Simulation summary

[r2SCAN meta-GGA] epsilon-NiIn in P6/mmm, no. 191 (remark: without LO-TO splitting): highest zone-center phonon frequency = 245 cm⁻¹
[SevenNet-l3i5 (machine-learned potential)] LaIr2Zn2 in I4/mmm (remark: without LO-TO splitting): highest zone-center phonon frequency = 226 cm⁻¹
[HSE06 hybrid DFT] AgAuCuNbTe4 in P222 (remark: without LO-TO splitting): highest zone-center phonon frequency = 250 cm⁻¹
[PET-OMat-S (machine-learned potential)] CaAlSi in P4/nmm, no. 129 (remark: without LO-TO splitting): highest zone-center phonon frequency = 311 cm⁻¹
[PET-OMat-S (machine-learned potential)] Rb3K3TeS2Se3 in R3 (remark: without LO-TO splitting): highest zone-center phonon frequency = 348 cm⁻¹
[r2SCAN+U] Zn2NiSeO6 in C2/c, no. 15 (remark: without LO-TO splitting): highest zone-center phonon frequency = 730 cm⁻¹
[DFT (PBEsol)] Ti2InZn in P4/mmm, no. 123 (remark: without LO-TO splitting): highest zone-center phonon frequency = 246 cm⁻¹
[PET-OMat-S (machine-learned potential)] cubic antiperovskite Mn3InN (remark: without LO-TO splitting): highest zone-center phonon frequency = 492 cm⁻¹
[r2SCAN meta-GGA] Na2BaPbO4 in I-42m, no. 121 (remark: without LO-TO splitting): highest zone-center phonon frequency = 554 cm⁻¹
[r2SCAN+U] Zn2CoTa2O8 in C2/c, no. 15 (remark: without LO-TO splitting): highest zone-center phonon frequency = 857 cm⁻¹
[r2SCAN meta-GGA] SrIr2As2 in I4/mmm, no. 139 (remark: has imaginary modes; without LO-TO splitting): highest zone-center phonon frequency = 265 cm⁻¹
[DFT (PBEsol)] Mg7ZnSn4 in P-43m (remark: without LO-TO splitting): highest zone-center phonon frequency = 276 cm⁻¹
[r2SCAN meta-GGA] Cu2CdSiSe2S2 in C2, no. 5 (remark: without LO-TO splitting): highest zone-center phonon frequency = 484 cm⁻¹
[HSE06 hybrid DFT] CaZnSn in P63mc, at 0.5 GPa (remark: without LO-TO splitting): highest zone-center phonon frequency = 226 cm⁻¹
[DFT (PBEsol)] Pb2Fe2OS2F2 in I4/mmm, no. 139, at 4 gigapascals (remark: without LO-TO splitting): highest zone-center phonon frequency = 570 cm⁻¹
[EAM (force field)] Co6PdPt3Ni4 in P1, no. 1 (remark: without LO-TO splitting): highest zone-center phonon frequency = 281 cm⁻¹
[DFT (PBEsol)] Si24H56BiI9N4 in P-1, no. 2 (remark: without LO-TO splitting): highest zone-center phonon frequency = 3187 cm⁻¹
[r2SCAN meta-GGA] SrRhGe3 in I4mm, no. 107 (remark: without LO-TO splitting): highest zone-center phonon frequency = 236 cm⁻¹
[DFT (PBEsol)] Zr4NS in I4_1md, no. 109 (remark: without LO-TO splitting): highest zone-center phonon frequency = 510 cm⁻¹
[r2SCAN meta-GGA] Sr2Ge in Fm-3m, no. 225 (remark: without LO-TO splitting): highest zone-center phonon frequency = 124 cm⁻¹
[SevenNet-l3i5 (machine-learned potential)] TiNiPtAl in F-43m, no. 216, at 8 gigapascals (remark: without LO-TO splitting): highest zone-center phonon frequency = 276 cm⁻¹
[DFT (PBEsol)] LiInS2 in R-3m, no. 166 (remark: without LO-TO splitting): highest zone-center phonon frequency = 310 cm⁻¹ [measured: LiInS2 (Pna21): highest zone-centre phonon 400 cm⁻¹ (at room temperature, by infrared reflectivity, on a single crystal)]
[MACE-MPA-0 (machine-learned potential)] Zn2SiO4 in Cmmm (remark: without LO-TO splitting): highest zone-center phonon frequency = 807 cm⁻¹
[MACE-MPA-0 (machine-learned potential)] NbCu5 in Cmmm, no. 65 (remark: without LO-TO splitting): highest zone-center phonon frequency = 231 cm⁻¹
[HISS] Ni2AuSi in P4/mmm, no. 123 (remark: without LO-TO splitting): highest zone-center phonon frequency = 281 cm⁻¹
[PET-OMat-S (machine-learned potential)] MnOsAl in P4/nmm, +1% uniaxial strain along [100] (remark: without LO-TO splitting): highest zone-center phonon frequency = 361 cm⁻¹
[DFT (PBEsol)] TiPt2Al in P4/mmm (remark: without LO-TO splitting): highest zone-center phonon frequency = 345 cm⁻¹
[PET-OMat-S (machine-learned potential)] Cu5Ga in Cmmm, no. 65, +2% (001) biaxial strain (remark: without LO-TO splitting): highest zone-center phonon frequency = 223 cm⁻¹
[HSEsol] ε-In2S3 (remark: without LO-TO splitting): highest zone-center phonon frequency = 353 cm⁻¹ [measured: In2S3 (tetragonal defect spinel, I41/amd): highest zone-centre phonon 367 cm⁻¹ (Raman scattering)]
[DFT-LDA] rock-salt BaO in Fm-3m, no. 225, +2.4% (001) biaxial strain (remark: without LO-TO splitting): highest zone-center phonon frequency = 163 cm⁻¹ [measured: unstrained BaO (Fm-3m): highest zone-centre phonon 146 cm⁻¹ (infrared TO mode)]
[r2SCAN meta-GGA] Zr5Al in Cmmm (remark: without LO-TO splitting): highest zone-center phonon frequency = 249 cm⁻¹
[r2SCAN meta-GGA] YBi(AsO4)2 in I-4m2 (remark: without LO-TO splitting): highest zone-center phonon frequency = 863 cm⁻¹